* YbInI4 [P2/m, #10]: r2SCAN+rVV10 volume 39.9 Å³/atom
* orthorhombic Pd2B(010) on orthorhombic YF3(111): r2SCAN+rVV10 with HSE06 band edges (remark: this method failed a lab check: a barrier's change between two metals on one substrate) electron barrier 4.19 eV, hole barrier 6.12 eV
* MgAu7 [Fm-3m, #225]: r2SCAN+rVV10 magnetic moment 0.00 μB/atom
* ScNi5 [Cmmm]: DFT (r2SCAN) states at the Fermi level 0.71 per eV per atom
* Ba3Al5 [P63/mmc, #194]: DFT (r2SCAN) plasma energy 2.5 eV, root mean square Fermi speed 0.36 ×10⁶ m/s, coupling weighted logarithmic mean phonon energy 9.7 meV, coupling weighted root mean square phonon energy 14 meV, lambda times mean square phonon energy 200 meV², phonon energy below which half of lambda lies 8.8 meV
* Co3Ga2In2 [R-3m, #166], -0.75% biaxial strain parallel to (10-10): PET-OMat-S (machine-learned potential) volume 15.2 Å³/atom
* LaPtCu2Ga2 [Cmmm, #65]: DFT (r2SCAN) volume 17.2 Å³/atom
* B5P3BiSb [R3m, #160]: PET-OMat-S (machine-learned potential) elastic constant C44 83.45 GPa, Poisson's ratio (Hill average) 0.194, longitudinal speed of sound in a polycrystal 6.772 km/s, transverse speed of sound in a polycrystal 4.174 km/s, elastic Debye temperature 558.4 K
* ZnSnSb2 [I-42d, #122]: r2SCAN+rVV10 nearest neighbours (Zn–Sb) 2.63 Å, nearest neighbours (Sn–Sb) 2.82 Å
* CeRh6Si4 [P-6m2, #187]: DFT (r2SCAN) states at the Fermi level 0.37 per eV per atom
* bixbyite In2O3 [Ia-3, #206], pair made of Ti substituting for In and a vacant In site: PBE0 binding energy (positive if they attract) (Ti_In(+1) + v_In(-3) → Ti_In–v_In(-2)) 1.56 eV
* LiYbSb [Pnma, #62]: DFT (r2SCAN) electrons per atom (filled shells, Yb 5d) 1.7, electrons per atom (filled shells, Yb 4f) 13.9, band centre from the Fermi level (filled shells, Yb 4f) -0.24 eV, electrons per atom (filled shells, Sb 5s) 1.4, band centre from the Fermi level (filled shells, Sb 5s) -9.87 eV, electrons per atom (filled shells, Sb 5p) 4.1
* PdAgAuIn [F-43m, #216]: DFT (r2SCAN) wavelength (dip in reflectance) 430 nm, reflectance (dip in reflectance) 28 %
* Y2RuRhAl [Imm2]: DFT (r2SCAN) nearest neighbours (Ru–Al) 2.50 Å, nearest neighbours (Rh–Al) 2.53 Å, nearest neighbours (Y–Rh) 2.95 Å
* ScCu2Ga3 [Immm, #71]: DFT (r2SCAN) states at the Fermi level 0.32 per eV per atom
* Ca2ScMoO6 [P21/c, #14], (10-1) surface, O-terminated, with O and O beneath, from the bulk band edges: r2SCAN+U surface ionization energy 4.31 eV
* Mn2FeGe3 [Cmmm, #65], neutral vacant Ge site (site 1 of 2), vs. pure elements, 36 atoms/cell: r2SCAN+rVV10 formation energy 2.54 eV
* α-ZnP2 [P43212], O on P's site, site 8b at 0.01 0.02 0.37: r2SCAN with HSE06 band edges unpaired electrons (charge +1) 0.00, unpaired electrons (charge 0) 1, unpaired electrons (charge -1) 0.00
* Sr2Mg3In [R-3m, #166]: DFT (r2SCAN) bulk modulus 31 GPa
* Sc2FeGeSi [C2/m, #12]: DFT (r2SCAN) log moment slope with log volume 1.94, hydrostatic bulk modulus 106 GPa
* SrGeOS [Pbcm, #57]: hybrid DFT (HSE06) calculated band gap 3.05 eV
* tetragonal CsO2: revTPSS volume 25.1 Å³/atom [measured: volume = 24.55 Å³/atom (diffraction)]
* Ni2Si on BeTe(001): DFT (r2SCAN) interface energy 1.72 J/m²
* cotunnite-type CaH2, native H interstitial: r2SCAN with HSE06 band edges transition level above valence band (+1/-1) 2.37 eV, transition level below conduction band (+1/-1) 1.69 eV